We ran r2SCAN+rVV10 on Br9 Cs3 Y2 [R-3c] (remark: without LO-TO splitting) and found that its highest phonon wavenumber at q = 0 (without LO–TO splitting) is 227 cm^-1.
When Cu3 Mo4 Pt1 [Fmm2] is calculated with SevenNet-l3i5 (machine-learned potential) (remark: without LO-TO splitting), the highest phonon wavenumber at q = 0 (without LO–TO splitting) is 232 cm^-1.
We ran r2SCAN+U on Mg2 Mn1 O6 W1 [R3] (remark: without LO-TO splitting) and found that its highest phonon wavenumber at q = 0 (without LO–TO splitting) is 792 cm^-1.
When TiCr2 [Fd-3m] (+0.5% uniaxial strain along [111]) is calculated with PET-OMat-S (machine-learned potential) (remark: without LO-TO splitting), the highest phonon wavenumber at q = 0 (without LO–TO splitting) is 413 cm^-1.
When Bi1 Mn2 [P4/nmm] is calculated with HSE (remark: not the ground state; doubtful; without LO-TO splitting), the highest phonon wavenumber at q = 0 (without LO–TO splitting) is 187 cm^-1.
When Ag1 Cu1 Pb1 Si1 Te4 [I-4] is calculated with GGA-PBEsol (remark: without LO-TO splitting), the highest phonon wavenumber at q = 0 (without LO–TO splitting) is 332 cm^-1.
We ran PET-OMat-S (machine-learned potential) on TlCuBrI [P3m1] (remark: without LO-TO splitting) and found that its highest phonon wavenumber at q = 0 (without LO–TO splitting) is 132 cm^-1.
When LuCu6O8 [Fm-3m] is calculated with GGA-PBEsol (remark: without LO-TO splitting), the highest phonon wavenumber at q = 0 (without LO–TO splitting) is 557 cm^-1.
When Cs2 F4 Sr1 [I4/mmm] (+1% (001) biaxial strain, out-of-plane dimension fixed) is calculated with HISS+SOC (remark: without LO-TO splitting), the highest phonon wavenumber at q = 0 (without LO–TO splitting) is 340 cm^-1.
When C$_{2}$H$_{3}$AuClN [P2$_{1}$/m] (at 1 GPa) is calculated with HSE06+D3(BJ) (remark: without LO-TO splitting), the highest phonon wavenumber at q = 0 (without LO–TO splitting) is 3155 cm^-1.
We ran r2SCAN+U on Mg1 O6 V1 Y2 [P2$_{1}$/c] (remark: without LO-TO splitting) and found that its highest phonon wavenumber at q = 0 (without LO–TO splitting) is 705 cm^-1.
When B2 CuZr is calculated with LDA (remark: without LO-TO splitting), the highest phonon wavenumber at q = 0 (without LO–TO splitting) is 162 cm^-1.
We ran vdW-DF2 on cubic diamond (carbon) (remark: without LO-TO splitting) and found that its highest phonon wavenumber at q = 0 (without LO–TO splitting) is 1259 cm^-1. Experiment gives it a highest zone-centre phonon of 1332 cm⁻¹ (diamond, single crystal, Raman).
We ran r2SCAN+U on Ba1 Co1 O5 Ta1 [C2/c] (remark: has imaginary modes; without LO-TO splitting) and found that its highest phonon wavenumber at q = 0 (without LO–TO splitting) is 893 cm^-1.
We ran r2SCAN+D3(BJ) on beta-indium monoselenide (remark: without LO-TO splitting) and found that its highest phonon wavenumber at q = 0 (without LO–TO splitting) is 229 cm^-1. Experimentally, it has a highest zone-centre phonon of 227 cm⁻¹ (micro-Raman at room temperature).
We ran r²SCAN on Cu2 Sn1 Te3 [Imm2] (at 6 GPa) (remark: without LO-TO splitting) and found that its highest phonon wavenumber at q = 0 (without LO–TO splitting) is 215 cm^-1.
When Hf3Sc2Zn [P4/mmm] is calculated with PET-OMat-S (machine-learned potential) (remark: without LO-TO splitting), the highest phonon wavenumber at q = 0 (without LO–TO splitting) is 178 cm^-1.
We ran GFN1-xTB (tight binding) on Sn4Si3C [P3m1] (+2.25% biaxial strain in the (0001) plane) (remark: without LO-TO splitting) and found that its highest phonon wavenumber at q = 0 (without LO–TO splitting) is 542 cm^-1.
We ran r²SCAN on cubic thorium dioxide (remark: without LO-TO splitting) and found that its highest phonon wavenumber at q = 0 (without LO–TO splitting) is 450 cm^-1. As measured, ThO2 (Fm-3m) has a highest zone-centre phonon of 465.7 cm⁻¹ (Raman).
When Ca2 Pt2 Zn1 [Immm] is calculated with MACE-MPA-0 (machine-learned potential) (remark: without LO-TO splitting), the highest phonon wavenumber at q = 0 (without LO–TO splitting) is 192 cm^-1.
We ran PET-OMAD-S (machine-learned potential) on Pt3Cu2 [R-3m] (remark: without LO-TO splitting) and found that its highest phonon wavenumber at q = 0 (without LO–TO splitting) is 237 cm^-1.
When CdZn4S2Te3 [R3m] (-0.8% biaxial strain in the (10-10) plane) is calculated with HSE (remark: without LO-TO splitting), the highest phonon wavenumber at q = 0 (without LO–TO splitting) is 326 cm^-1.
When Hf3 Mg1 N4 [Pm-3m] ([001], [110] shear strain component = +3.6%) is calculated with r²SCAN (remark: without LO-TO splitting), the highest phonon wavenumber at q = 0 (without LO–TO splitting) is 554 cm^-1.
We ran r²SCAN on Al2 O1 Sc6 [Fm-3m] (remark: without LO-TO splitting) and found that its highest phonon wavenumber at q = 0 (without LO–TO splitting) is 427 cm^-1.
When La2 O5 S2 Ti2 [I4/mmm] is calculated with r²SCAN (remark: has imaginary modes; without LO-TO splitting), the highest phonon wavenumber at q = 0 (without LO–TO splitting) is 886 cm^-1.
We ran r2SCAN+U on FePO$_{4}$·H$_{2}$O [C2/c] (remark: without LO-TO splitting) and found that its highest phonon wavenumber at q = 0 (without LO–TO splitting) is 2917 cm^-1.
When Ca1 Sn2 Te3 [Immm] is calculated with r2SCAN+rVV10 (remark: without LO-TO splitting), the highest phonon wavenumber at q = 0 (without LO–TO splitting) is 175 cm^-1.
We ran r²SCAN on ordered Hg$_{0.4}$Zn$_{0.6}$S$_{0.2}$Se$_{0.8}$ [R3m] (+1.2% (11-20) biaxial strain) (remark: without LO-TO splitting) and found that its highest phonon wavenumber at q = 0 (without LO–TO splitting) is 304 cm^-1.
We ran r2SCAN+rVV10 on Ag2 Mg1 Se4 Ti1 [I-4] (remark: without LO-TO splitting) and found that its highest phonon wavenumber at q = 0 (without LO–TO splitting) is 326 cm^-1.
When Pb3 Sn1 Te4 [Pm-3m] is calculated with r2SCAN+rVV10 (remark: has imaginary modes; without LO-TO splitting), the highest phonon wavenumber at q = 0 (without LO–TO splitting) is 81 cm^-1. In the lab, Sn0.25Pb0.75Te (alloy, Fm-3m) shows a highest zone-centre phonon of 35.7 cm⁻¹ (film, 300 K, infrared reflectivity).
We ran r²SCAN on natisite-type lithium titanium silicate (remark: has imaginary modes; without LO-TO splitting) and found that its highest phonon wavenumber at q = 0 (without LO–TO splitting) is 1007 cm^-1.
We ran HSE on Sn2AsTe [R-3m] (remark: without LO-TO splitting) and found that its highest phonon wavenumber at q = 0 (without LO–TO splitting) is 140 cm^-1.